Simulation summary

RuZn7 in Fm-3m, #225
functional: r²SCAN
volume magnetization μ0M: 0.039 T
P(EF): 8 %

C9H6DyN3O7 in P-1, #2
functional: r2SCAN+rVV10
elastic stiffness C44: 24.2 GPa
elastic stiffness C55: 9.3 GPa
elastic stiffness C66: 22.4 GPa
elastic stiffness C14: -8.3 GPa
elastic stiffness C15: 1.2 GPa
elastic stiffness C16: -16.1 GPa

NaHF2 in Pnnm
functional: r²SCAN
band gap pressure coefficient: 110 meV/GPa
computed band-gap deformation potential dE_g/d ln V: -3.98 eV
computed rate of change of the minimum vertical gap with the natural logarithm of volume: -4.22 eV
bulk modulus: 36.2 GPa

Ta5Mo in Cmmm, #65
functional: PET-OMAD-S (machine-learned potential)
heat of formation: -0.1 eV per atom

melt-quenched amorphous aluminum calcium silicon oxynitride (Al0.66Ca0.2Si0.14O1.125N0.23)
functional: r2SCAN+rVV10
remark: a learned potential made the glass
mean Born charge of Al: 2.62 e
mean Born charge of Ca: 2.39 e
mean Born charge of N: -2.17 e
mean Born charge of O: -1.89 e
mean Born charge of Si: 3.02 e

Fe2Ni9Al in P4/mmm
functional: r²SCAN
resistivity–mean free path product along the worst axis: 14.3 ×10⁻¹⁶ Ω m²
current spin polarization: 61 %

La4N2O3 in C2/m, #12
functional: BEEF-vdW
computed Eg (direct): 1.980 eV

VRuIrGa in F-43m, #216
functional: r²SCAN
V/N: 14 Å³/atom

Bi2Cr3O8 in P63mc
functional: r2SCAN+U
heat of formation: -1.9 eV per atom

BaMnS2 in Cmcm, #63, T/K = 300
functional: r2SCAN+rVV10
lattice contribution to the thermal conductivity along a within one grain of size 100 nm: 1.7 W/m·K
lattice contribution to the thermal conductivity along b within one grain of size 100 nm: 1.0 W/m·K
c-axis lattice thermal conductivity of a single 100 nm grain: 1.0 W/m·K

ScHfNiSi2 in C2/m
functional: r²SCAN
450 nm reflectance: 42 %
550 nm reflectance: 49 %
633 nm reflectance: 49 %
650 nm reflectance: 49 %

NiCo3Al2 in P4/mmm, #123
functional: DFT-LDA
remark: doubtful: it includes the strain energy of another functional's geometry
heat of formation: -0.4 eV per atom

LaZnHfAs3 in P2_1/m, #11, +1.2% uniaxial strain parallel to [001]
functional: PET-MAD-S 1.6 (machine-learned potential)
strain energy per atom: 0.533 meV per atom
longitudinal stress in uniaxial tension (+) or compression (−): 0.660 GPa

Pd (111) bonded to V2O5 (001)
functional: r2SCAN+rVV10
remark: this method failed a lab check: a work of adhesion's change between two substrates
interfacial work of separation: 0.71 J/m²
work of adhesion (lesser of the work of separation and twice the metal surface energy): 0.71 J/m²
contact angle θ: 128 °

RbK2SeF in P4/mmm, #123
functional: r2SCAN+rVV10
nearest-neighbour K–F distance: 2.55 Å
nearest-neighbour Rb–F distance: 2.63 Å
nearest-neighbour Rb–Se distance: 3.61 Å

MnGa2S4 in P-42m, #111
functional: r²SCAN
density of states effective mass for electrons: 0.32 m0
electron effective density of states (Nc) at room temperature: 4.5e+18 per cm³
CB1–CB2 separation within the CBM spin channel: 0.08 eV
hole effective mass mp*: 1.0 m0
mdh*: 3.7 m0
effective density of states in the valence band at room temperature: 1.8e+20 per cm³

InGaTe2 in I4/mcm, #140, -1% uniaxial strain parallel to [100]
functional: r²SCAN
remark: doubtful: differences from other cells or methods may come from unequal k-meshes, smearings or other settings
softest optical mode frequency at q = 0 (negative if unstable): -36.23 1/cm

ilmenite-type LiNbO3 in R-3, Ho on Li's site
functional: r2SCAN with HSE06 band edges
remark: further charges may be stable; 4f levels left out
(+2/0) transition level above the valence band: 4.32 eV

ZrMo2O8 in P-3m1, holes
functional: r2SCAN with spin–orbit coupling
peak thermoelectric power factor per relaxation time at room temperature: 24 ×10¹⁰ W/(m K² s)
peak thermoelectric power factor per relaxation time at 600 K: 31 ×10¹⁰ W/(m K² s)
peak thermoelectric power factor per relaxation time at 900 K: 32 ×10¹⁰ W/(m K² s)

Hg3Cu in I4/mmm, #139
functional: HSE
N(E) within ~0.2 eV of EF: 0.274 states/eV per atom

columbite MnNb2O6, double counting: fixed, bands: r2scan, kelvin: 600
functional: r2SCAN+DMFT at 600 K with a fixed double counting
percentage of magnetic-ion-derived states at the poorer edge of the DMFT gap Eg, reported as 0 if Eg is zero or set by a wide band: 1 %

CaP4 in P2_1/c, #14
functional: r²SCAN
remark: without LO-TO splitting
highest optical phonon frequency at Γ: 485 1/cm

AlSiPo in R-3m, #166
functional: r2SCAN+rVV10
V/N: 29 Å³/atom

MgZn2Se3 in Cc, #9, native Zn interstitial (Zn(i))
functional: r2SCAN with HSE06 band edges
remark: further charges may be stable
(+2/0) transition level above the valence band: 2.07 eV
(+2/0) transition level below the conduction band: 0.72 eV

BaSrCa2Sb2O in I4mm, #107
functional: HSE
computed electronic band gap: 1.2 eV

Zr5Sn3O in P6_3/mcm, #193
functional: r2SCAN+rVV10
bulk modulus B0: 133 GPa

Pb2ScAlSe5 in Cmc21
functional: r2SCAN+rVV10
scandium electric field gradient (Vzz): 0.24 ×10²¹ V/m²
η of the EFG at Sc: 0.41
Sc NQCC (absolute value): 1.28 MHz
max. NQR freq. (Sc): 0.271 MHz
aluminum electric field gradient (Vzz): -1.18 ×10²¹ V/m²
η of the EFG at Al: 0.35

RbBa2VO5 in I4/mcm, #140
functional: HSE
computed electronic band gap: 3.0 eV

NaCrSeS in R3m, #160, T/K = 300
functional: r²SCAN
median heat-carrier speed in the least thermally conductive direction: 1.6 km s⁻¹
median τph (heat carriers, lowest-κ direction): 11 ps

CaGe(SO4)3 in R3c, #161
functional: r²SCAN
r²SCAN energy gap without spin-orbit interaction: 3.48 eV

Ba3Nb6Si4O26(10-10) slab in P-62m, #189, outermost layer 2 O, subsurface Ba, from the bulk band edges
functional: r²SCAN
CBM depth below vacuum: 4.8 eV

BiSbTe3 in P2/m, at 0.5 GPa
functional: rVV10
remark: without LO-TO splitting
highest optical phonon frequency at Γ: 147 1/cm
experiment: BiSbTe3 (alloy, R-3m) at ambient pressure: highest zone-centre phonon 155.5 cm⁻¹ (Raman)